Q: What does GGA-PBEsol give for PuSi2 (I41/amd) (remark: not the ground state)?
A: The volume is 18.1 Å³/atom.
In experiments on PuSi2 (I41/amd), the volume is 17.99 Å³/atom (diffraction).

Q: What does r²SCAN give for the (10-11) surface of CrGa (R-3m) (ending in Cr2Ga over 3 Cr)?
A: The work function is 4.08 eV.